First-principles data

We ran r2SCAN on Ru2LaGeAs (I4mm, No. 107) and found that its elastic constant (C11) is 249 GPa, its elastic constant (C12) is 104 GPa, its elastic constant (C13) is 77.5 GPa, its elastic constant (C33) is 162 GPa, its elastic constant (C44) is 73.2 GPa and its elastic constant (C66) is 104 GPa. We ran r2SCAN on RuMnLaSi2 (I-4m2, No. 119) and found that its elastic constant (C11) is 221 GPa, its elastic constant (C12) is 83.9 GPa, its elastic constant (C13) is 81.6 GPa, its elastic constant (C33) is 158 GPa, its elastic constant (C44) is 97.2 GPa and its elastic constant (C66) is 92.6 GPa. We ran r2SCAN on Pd7MgAs2Te2 (I4/mmm, No. 139) and found that its absorption of a small sphere in water (400 to 700 nm) is 18 μm²/μm³ and its absorption of a small sphere in water (700 to 1350 nm) is 3.7 μm²/μm³. We ran HSE06 on Ti2SiGe3 (P3m1, No. 156) and found that its volume is 23.7 Å³/atom. In experiments on W2FeNaO8 (P2/c), the band gap is 2.3 eV (powder, optical). We ran HSE06 on W2FeNaO8 (P2/c, No. 13) and found that its calculated least direct gap is 3.76 eV and its calculated band gap with spin-orbit coupling is 3.69 eV. When RhMg4Sc5 (P4/mmm, No. 123) is calculated with r2SCAN, the volume is 21.9 Å³/atom. We ran r2SCAN+rVV10 on C12H10ClF3O3 (P-1) and found that its nearest neighbours (C–H) is 1.08 Å, its nearest neighbours (C–O) is 1.21 Å, its nearest neighbours (C–C) is 1.34 Å, its nearest neighbours (C–F) is 1.34 Å and its nearest neighbours (C–Cl) is 1.72 Å. We ran r2SCAN+rVV10 with HSE06 band edges on a fluorine atom occupying a sulfur lattice site (F_{S}) in Ga2TeS2 (Cc, No. 9) (Wyckoff position 4a (0.19, 0.09, 0.61)) and found that its emission width at 300 K (hole capture at charge -1) is 0.44 eV. We ran r2SCAN+rVV10 on Tl3SbS3 (R3m, No. 160) and found that its formation energy is -0.43 eV/atom. We ran r2SCAN+rVV10 on NpRb12O7 (R-3, No. 148) and found that its states at Fermi level with spin-orbit coupling is 0.10 per eV per atom. We ran r2SCAN on V2ThCaO8 (I-4m2, No. 119) and found that its electron effective mass is 1.40 m_e. We ran r2SCAN+rVV10 on C3H5N7O7 (Pc, No. 7) and found that its energy above hull is 700 meV/atom, its cohesive energy is 4.14 eV/atom and its density is 1.98 g/cm³. When Ir2RhMn (P4/mmm, No. 123) is calculated with r2SCAN, the absorption of a small sphere in water (400 to 700 nm) is 8.4 μm²/μm³ and the absorption of a small sphere in water (700 to 1350 nm) is 2.4 μm²/μm³. When AgYBaS3 (C2/m, No. 12) is calculated with r2SCAN+rVV10, the energy above hull is 17 meV/atom, the cohesive energy is 5.07 eV/atom and the density is 4.88 g/cm³. We ran r2SCAN on Rb3Na(BO3)2 (P-3m1) and found that its electron effective mass is 13.00 m_e. When Sc3Zr3RuTe2 (P-62m) is calculated with r2SCAN, the states at the Fermi level per eV per atom of its element (Sc 3d) is 0.87, the states at the Fermi level per eV per atom of its element (Zr 4d) is 1.21, the states at the Fermi level per eV per atom of its element (Ru 4d) is 0.61, the states at the Fermi level per eV per atom of its element (Te 5s) is 0.006 and the states at the Fermi level per eV per atom of its element (Te 5p) is 0.074. When trigonal Cs2PtC2 (10-10)/orthorhombic GeS (001) is calculated with r2SCAN+rVV10, the work of separation is 0.43 J/m², the shortest distance across is 2.48 Å and the interface dipole is -2.79 eV. We ran SevenNet-l3i5 (machine-learned potential) on VRh (Pmma) (remark: without LO-TO splitting) and found that its highest zone-center phonon is 218 cm-1. We ran r2SCAN on V7Os (I4/mmm) (remark: the magnetic order is undecided) and found that its magnetic moment is 0.00 μB/atom. When La4NiSn8 (Pmm2) is calculated with r2SCAN, the volume is 28.2 Å³/atom. We ran r2SCAN on Zn7AuY2 (P-4m2, No. 115) and found that its volume is 18.0 Å³/atom. We ran r2SCAN on Hf3CeO8 (P-1, No. 2) and found that its highest polar longitudinal frequency is 743 cm-1. When a carbon atom occupying a nitrogen lattice site (C_{N}) in Al7ScN8 (Cm, No. 8) (Wyckoff position 4b at (0.03, 0.26, 0.18), most favourable chemical potential limit for the defect) is calculated with r2SCAN with HSE06 band edges (remark: further charges may be stable), the formation energy with Fermi level at valence band top (charge +3) is -0.62 eV, the formation energy with Fermi level at valence band top (charge +2) is 0.25 eV, the formation energy with Fermi level at valence band top (charge +1) is 1.03 eV, the formation energy with Fermi level at valence band top (charge 0) is 1.87 eV and the formation energy with Fermi level at valence band top (charge -1) is 4.50 eV. We ran r2SCAN+rVV10 on Rb5Cl2F3 (C2/m) and found that its hole mass (along b) is 1.5 m_e and its hole mass (at 5° from the normal to the ab plane) is 24 m_e. When Ag4Pt (C2/m, No. 12) is calculated with r2SCAN, the states at the Fermi level is 0.31 per eV per atom. When Zn3Co2Zr2 (C2/m, No. 12) is calculated with r2SCAN + SOC, the orbital moments (spins along b, Co) is 0.047 μB. When pyrite-type GeN2 is calculated with HSE06, the lowest optical phonon at the zone centre (negative if imaginary) is 229.6 cm⁻¹. When the (0001) surface plane of shandite-type Pb2Pd3Se2 (terminated by a half-occupied layer of Pb, with Se beneath) is calculated with r2SCAN, the work function is 4.51 eV. When amorphous (Al2O3)0.449(MgO)0.333(SiO2)0.217 is calculated with r2SCAN with HSE06's shift (remark: a learned potential made the glass), the calculated Tauc gap is 5.492 eV and the refractive index at 633 nm is 1.641. We ran r2SCAN on FeTeS (Pmn2_1, No. 31) and found that its shear modulus is 93.5 GPa, its Young's modulus is 221 GPa, its Poisson ratio is 0.18, its density is 6.89 g/cm³, its hydrostatic bulk modulus is 116 GPa and its universal anisotropy index is 0.19. When GaNiSb (F-43m, No. 216) is calculated with r2SCAN, the reflectance (450 nm) is 58 %, the reflectance (550 nm) is 67 %, the reflectance (633 nm) is 56 % and the reflectance (650 nm) is 54 %. When conduction electrons in Ti2Sc2O7 (C2/m, No. 12) is calculated with r2SCAN + SOC, the Seebeck coefficient at 300 K (doping 1e+18 per cm³) is -738 μV/K, the Seebeck coefficient at 300 K (doping 1e+19 per cm³) is -540 μV/K, the Seebeck coefficient at 300 K (doping 1e+20 per cm³) is -343 μV/K and the Seebeck coefficient at 300 K (doping 1e+21 per cm³) is -159 μV/K.